Formula  Symmetry  Case  Method  Remark  Result  observed
Ta2Co  I4/mcm  -  PBEsol+DMFT  -  electronic specific heat coefficient 5.868 mJ/(mol K²)  -
Sc2NiAl4Si2  I4/mmm  -  r2SCAN  -  energy above hull (E_hull) 7 meV atom⁻¹; cohesion energy 4.64 eV atom⁻¹; DOS at the Fermi level 0.32 per eV per atom; γ_band 6.84 mJ/(mol K²); mass per unit volume 3.51 g/cc  -
LaAu  Cmcm  -  r2SCAN  -  vibrational entropy S_vib at T = 50 K 22.0 J/(mol K); vibrational entropy S_vib at T = 100 K 49.6 J/(mol K); vibrational entropy S_vib at T = 200 K 82.0 J/(mol K); vibrational entropy S_vib at T = 298 K 101.6 J/(mol K); vibrational entropy S_vib at T = 600 K 136.2 J/(mol K); vibrational entropy S_vib at T = 1000 K 161.6 J/(mol K)  -
La2Ru4Ge3P  P4mm  -  r2SCAN  -  energy above hull (E_hull) 3 meV atom⁻¹; cohesion energy 5.66 eV atom⁻¹; DOS at the Fermi level 0.39 per eV per atom; γ_band 9.3 mJ/(mol K²); mass per unit volume 8.41 g/cc  -
Au5Zn2In  Cmmm  -  r2SCAN  -  energy above hull (E_hull) 34 meV atom⁻¹; cohesion energy 2.98 eV atom⁻¹; DOS at the Fermi level 0.22 per eV per atom; γ_band 4.24 mJ/(mol K²); mass per unit volume 14.84 g/cc; formation energy with SOC -0.174 eV atom⁻¹  -
Mn3Rh4Sn  I4/mmm  -  r2SCAN  -  energy above hull (E_hull) 0.0 meV atom⁻¹; cohesion energy 4.87 eV atom⁻¹; DOS at the Fermi level 0.47 per eV per atom; γ_band 8.88 mJ/(mol K²); mass per unit volume 9.85 g/cc; formation energy with SOC -0.525 eV atom⁻¹  -
C49 HfSi2  Cmcm  -  r2SCAN  -  isochoric heat capacity CV at T = 50 K 11.1 J/(mol K); isochoric heat capacity CV at T = 100 K 32.4 J/(mol K); isochoric heat capacity CV at T = 200 K 57.0 J/(mol K); isochoric heat capacity CV at T = 298 K 65.7 J/(mol K); isochoric heat capacity CV at T = 600 K 72.3 J/(mol K); isochoric heat capacity CV at T = 1000 K 73.8 J/(mol K)  heat capacity = 66.53 J/(mol K) (298.15 K)
D019 V3Sn  P63/mmc  -  PBEsol+DMFT  -  electronic specific heat coefficient 19.836 mJ/(mol K²)  -
Ti4MnRu3  P4/mmm  -  r2SCAN  -  energy above hull (E_hull) 5 meV atom⁻¹; cohesion energy 5.77 eV atom⁻¹; DOS at the Fermi level 0.33 per eV per atom; γ_band 6.16 mJ/(mol K²); mass per unit volume 7.94 g/cc  -
Ti4Ta2Nb  P-1  -  r2SCAN  -  energy above hull (E_hull) 69 meV atom⁻¹; cohesion energy 5.80 eV atom⁻¹; DOS at the Fermi level 1.41 per eV per atom; γ_band 23.24 mJ/(mol K²); mass per unit volume 8.70 g/cc; formation energy with SOC 0.063 eV atom⁻¹  -
calcium ferrite-type MgAl2O4  Pnma  element: Mg  a learned potential, harmonic, at constant volume, without any electrons' part, on a structure that the potential relaxed and DFT didn't  -  harmonic vibrational heat capacity at T = 298 K using a machine-learning force field (MLFF) 115.5 J/(mol K)  MgAl2O4 (spinel, Fd-3m): heat capacity = 116.5 J/(mol K) (300 K)
amorphous Ge32Si33S35 (at.%)  -  -  r2SCAN+rVV10  a learned potential made the glass  vibrational contribution to the entropy at 300 K 3.31 k_B per atom; zero-point energy 47.0 meV atom⁻¹  -
Ag5Au5In  P-1  -  r2SCAN  -  energy above hull (E_hull) 82 meV atom⁻¹; cohesion energy 3.11 eV atom⁻¹; DOS at the Fermi level 0.27 per eV per atom; γ_band 6.9 mJ/(mol K²); mass per unit volume 13.43 g/cc; formation energy with SOC -0.027 eV atom⁻¹  -
IrCo5  P-62m  (10-10) surface, 3.8 Å film  PBEsol+DMFT  -  electronic specific heat coefficient 186.24 mJ/(mol K²)  -
m-HfO2  -  at 6 GPa  PBEsol  -  lowest optical-branch frequency at the BZ center (negative for an imaginary mode) 137.0 1/cm; average linear thermal expansion coefficient at 300 K 4.765 10⁻⁶/K; average Grüneisen parameter at 300 K 0.870; CP(T = 300 K) 55.62 J/(mol K); absolute entropy at 298.15 K 53.07 J/(mol K)  HfO2 (P21/c) at ambient pressure: heat capacity = 60.3 J/(mol K) (298.15 K, evaluated compilation); HfO2 (monoclinic, P21/c) at ambient pressure: linear thermal expansion coefficient = 6.3 10⁻⁶/K (ceramic, mean value up to 1200 °C), standard entropy = 59.4 J/(mol K) (298 K)
PdAu2Bi4  R-3m  -  r2SCAN+rVV10  -  energy above hull (E_hull) 51 meV atom⁻¹; cohesion energy 3.23 eV atom⁻¹; DOS at the Fermi level 0.44 per eV per atom; γ_band 7.21 mJ/(mol K²); mass per unit volume 12.35 g/cc; formation energy with SOC -0.010 eV atom⁻¹  -
KBH4  P42/nmc  -  r2SCAN  -  isochoric heat capacity CV at T = 50 K 16.2 J/(mol K); isochoric heat capacity CV at T = 100 K 37.8 J/(mol K); isochoric heat capacity CV at T = 200 K 60.0 J/(mol K); isochoric heat capacity CV at T = 298 K 71.4 J/(mol K); isochoric heat capacity CV at T = 600 K 98.4 J/(mol K); isochoric heat capacity CV at T = 1000 K 120.6 J/(mol K)  KBH4 (Fm-3m): heat capacity = 96.2 J/(mol K) (298 K)
MnTi(PO4)2  P21/m  -  r2SCAN+U  -  isochoric heat capacity CV at T = 50 K 24 J/(mol K); isochoric heat capacity CV at T = 100 K 74 J/(mol K); isochoric heat capacity CV at T = 200 K 149 J/(mol K); isochoric heat capacity CV at T = 298 K 194 J/(mol K); isochoric heat capacity CV at T = 600 K 259 J/(mol K); isochoric heat capacity CV at T = 1000 K 283 J/(mol K)  -
Sr2InSnSe5  Cmc21  -  r2SCAN+rVV10  -  energy above hull (E_hull) 39 meV atom⁻¹; cohesion energy 3.97 eV atom⁻¹; DOS at the Fermi level 0.43 per eV per atom; γ_band 9.00 mJ/(mol K²); mass per unit volume 5.40 g/cc; formation energy with SOC -1.351 eV atom⁻¹  -
Cu6CrO8  Pm-3  -  r2SCAN+U  -  vibrational entropy S_vib at T = 50 K 14 J/(mol K); vibrational entropy S_vib at T = 100 K 61 J/(mol K); vibrational entropy S_vib at T = 200 K 180 J/(mol K); vibrational entropy S_vib at T = 298 K 284 J/(mol K); vibrational entropy S_vib at T = 600 K 512 J/(mol K); vibrational entropy S_vib at T = 1000 K 694 J/(mol K)  -
MnFe2Co3  P4/mmm  -  r2SCAN  -  energy above hull (E_hull) 2 meV atom⁻¹; cohesion energy 4.68 eV atom⁻¹; DOS at the Fermi level 0.15 per eV per atom; γ_band 2.04 mJ/(mol K²); mass per unit volume 8.25 g/cc  -
BaLa2Se4  Cmcm  -  r2SCAN+rVV10  -  vibrational entropy S_vib at T = 50 K 51.1 J/(mol K); vibrational entropy S_vib at T = 100 K 130.2 J/(mol K); vibrational entropy S_vib at T = 200 K 236.6 J/(mol K); vibrational entropy S_vib at T = 298 K 303.8 J/(mol K); vibrational entropy S_vib at T = 600 K 423.5 J/(mol K); vibrational entropy S_vib at T = 1000 K 512.4 J/(mol K)  -
Nb2CrFe  P4/mmm  -  r2SCAN  -  energy above hull (E_hull) 124 meV atom⁻¹; cohesion energy 5.15 eV atom⁻¹; DOS at the Fermi level 0.63 per eV per atom; γ_band 5.88 mJ/(mol K²); mass per unit volume 8.31 g/cc  -
SrSn2Ge2  P-3m1  -  r2SCAN  -  energy above hull (E_hull) 105 meV atom⁻¹; cohesion energy 3.47 eV atom⁻¹; DOS at the Fermi level 0.22 per eV per atom; γ_band 2.65 mJ/(mol K²); mass per unit volume 5.56 g/cc; formation energy with SOC -0.256 eV atom⁻¹  -
MgAgZn  P-6m2  -  r2SCAN  -  energy above hull (E_hull) 49 meV atom⁻¹; cohesion energy 2.14 eV atom⁻¹; DOS at the Fermi level 0.26 per eV per atom; γ_band 1.83 mJ/(mol K²); mass per unit volume 6.32 g/cc  -
LaCo3P2  Pmmn  -  r2SCAN  -  energy above hull (E_hull) 73 meV atom⁻¹; cohesion energy 4.92 eV atom⁻¹; DOS at the Fermi level 0.54 per eV per atom; γ_band 7.62 mJ/(mol K²); mass per unit volume 7.44 g/cc  -
La2Bi2TeSe  P4mm  -  r2SCAN+rVV10  -  cohesion energy 4.65 eV atom⁻¹; DOS at the Fermi level 0.10 per eV per atom; γ_band 1.44 mJ/(mol K²); mass per unit volume 8.05 g/cc; formation energy with SOC -1.516 eV atom⁻¹  -
YbPd  Pm-3m  -  r2SCAN  -  energy above hull (E_hull) 16 meV atom⁻¹; cohesion energy 3.89 eV atom⁻¹; DOS at the Fermi level 2.22 per eV per atom; γ_band 10.48 mJ/(mol K²); mass per unit volume 11.15 g/cc; formation energy with SOC -0.857 eV atom⁻¹  Sommerfeld coefficient = 220 mJ/(mol K²) (CsCl-type, polycrystal, residual C/T as T approaches 0 K, in magnetically ordered state, approximate, specific heat), formation enthalpy = -132 kJ/mol (Knudsen effusion mass loss and mass spectrometry)
CaCu(SeO3)2  C2/c  -  r2SCAN  -  isochoric heat capacity CV at T = 50 K 39 J/(mol K); isochoric heat capacity CV at T = 100 K 94 J/(mol K); isochoric heat capacity CV at T = 200 K 157 J/(mol K); isochoric heat capacity CV at T = 298 K 192 J/(mol K); isochoric heat capacity CV at T = 600 K 230 J/(mol K); isochoric heat capacity CV at T = 1000 K 242 J/(mol K)  -
NaLaCu2P2  P-3m1  -  r2SCAN  -  energy above hull (E_hull) 0.0 meV atom⁻¹; cohesion energy 4.09 eV atom⁻¹; DOS at the Fermi level 0.11 per eV per atom; γ_band 1.56 mJ/(mol K²); mass per unit volume 5.09 g/cc  -
Ag3PuCl8  C2/m  -  r2SCAN+rVV10  -  energy above hull (E_hull) 42 meV atom⁻¹; cohesion energy 3.21 eV atom⁻¹; DOS at the Fermi level 0.56 per eV per atom; γ_band 15.7 mJ/(mol K²); mass per unit volume 4.68 g/cc; formation energy with SOC -1.249 eV atom⁻¹  -
NbFeBC  P4/nmm  -  PBEsol+DMFT  -  electronic specific heat coefficient 17.068 mJ/(mol K²)  -